- Li3P (DO18, P63/mmc, Z = 2): unit cell volume (lab-measured) 120 Å³, or 15.00 Å³ per atom
- CdI2 (α (C6), P-3m1, 3 atoms per cell): unit cell volume (lab-measured) 106.4 Å³, or 35.47 Å³ per atom
- AlPd (CsCl type, Pm-3m, 2 atoms per cell, high-temperature form): unit cell volume (lab-measured) 27.98 Å³, or 13.99 Å³ per atom
- RuO2 (tetragonal, P42/mnm, Z = 2): unit cell volume (lab-measured) 63.26 Å³, or 10.54 Å³ per atom
- LuInCu4 (F-43m, Z = 4, polycrystal, X-ray diffraction): unit cell volume (lab-measured) 365.4 Å³, or 15.22 Å³ per atom
- CoMnVAl (Y structure, F-43m, Z = 4, powder, 300 K, XRD Rietveld refinement): unit cell volume (lab-measured) 195.6 Å³, or 12.22 Å³ per atom
- U3Cu3Sn4 (cubic Y3Au3Sb4-type, I-43d, Z = 4, single crystal, 300 K, single-crystal X-ray diffraction): unit cell volume (lab-measured) 856.2 Å³, or 21.40 Å³ per atom
- K2Hg3(GeS4)2 (Aea2, Z = 4, single crystal, single-crystal X-ray diffraction): unit cell volume (lab-measured) 1510 Å³, or 25.17 Å³ per atom
- H3C2NO (Pc, Z = 4, 100 K, diffraction): unit cell volume (lab-measured) 268.8 Å³, or 9.60 Å³ per atom
- ZnS (P63mc, 16 atoms per cell, diffraction): unit cell volume (lab-measured) 315.4 Å³, or 19.71 Å³ per atom
- Cu15Si4 (I-43d, 76 atoms per cell, diffraction): unit cell volume (lab-measured) 911 Å³, or 11.99 Å³ per atom
- In7Pt3 (Ir3Ge7 type, Im-3m, 40 atoms per cell): unit cell volume (lab-measured) 839.1 Å³, or 20.98 Å³ per atom
- CaB6 (CaB6 type, Pm-3m, Z = 1): unit cell volume (lab-measured) 71.63 Å³, or 10.23 Å³ per atom
- Cs2KMoF6 (elpasolite, Fm-3m, Z = 4, powder diffraction): unit cell volume (lab-measured) 781.2 Å³, or 19.53 Å³ per atom
- CaH4SO6 (C2/c, Z = 4, 300 K, diffraction): unit cell volume (lab-measured) 495.9 Å³, or 10.33 Å³ per atom
- KFe3As4H2O16 (C2/c, Z = 4, diffraction): unit cell volume (lab-measured) 1346 Å³, or 12.94 Å³ per atom
- Y2Co17 (rhombohedral, R-3m, hexagonal axes, Z = 3): unit cell volume (lab-measured) 735 Å³, or 12.89 Å³ per atom
- Sr3Fe2Br2O5 (I4/mmm, 24 atoms per cell, diffraction): unit cell volume (lab-measured) 397.5 Å³, or 16.56 Å³ per atom
- AlB2 (P6/mmm, Z = 1, polycrystal, 295 K, X-ray diffraction): unit cell volume (lab-measured) 25.41 Å³, or 8.47 Å³ per atom
- MgMn6Sn6 (P6/mmm, Z = 1, powder XRD): unit cell volume (lab-measured) 238.6 Å³, or 18.36 Å³ per atom
- Cu2MnSn (Cu2AlMn type (L21), Fm-3m, 16 atoms per cell, high-temperature phase): unit cell volume (lab-measured) 233.9 Å³, or 14.62 Å³ per atom
- Cs2HgCl4 (P212121, 28 atoms per cell, diffraction): unit cell volume (lab-measured) 1000 Å³, or 35.72 Å³ per atom
- SiO2 (high cristobalite (cubic), Fd-3m, 24 atoms per cell, high-temperature form, called alpha in source): unit cell volume (lab-measured) 362.5 Å³, or 15.10 Å³ per atom
- Li6TeO6 (R-3, hexagonal axes, 39 atoms per cell, diffraction): unit cell volume (lab-measured) 378.1 Å³, or 9.69 Å³ per atom
- Sm3InN (Pm-3m, Z = 1, diffraction): unit cell volume (lab-measured) 118.2 Å³, or 23.64 Å³ per atom
- TaSe2 (P63mc, Z = 4, diffraction): unit cell volume (lab-measured) 261 Å³, or 21.75 Å³ per atom
- TaN (P-6m2, 2 atoms per cell, single crystal, single-crystal XRD): unit cell volume (lab-measured) 21.63 Å³, or 10.82 Å³ per atom
- CsScAs2H2O8 (P21/c, Z = 4, 293 K, diffraction): unit cell volume (lab-measured) 778.5 Å³, or 13.90 Å³ per atom
- CuInSe2 (I-42d, Z = 4): unit cell volume (lab-measured) 388.2 Å³, or 24.26 Å³ per atom
- CaPt5 (P6/mmm, Z = 1): unit cell volume (lab-measured) 107.1 Å³, or 17.86 Å³ per atom
- BaCu9Ge4 (I4/mcm, Z = 4, diffraction): unit cell volume (lab-measured) 835 Å³, or 14.91 Å³ per atom
- CoCr2O4 (cubic normal spinel, Fd-3m, Z = 8, 300 K, powder XRD): unit cell volume (lab-measured) 578.7 Å³, or 10.33 Å³ per atom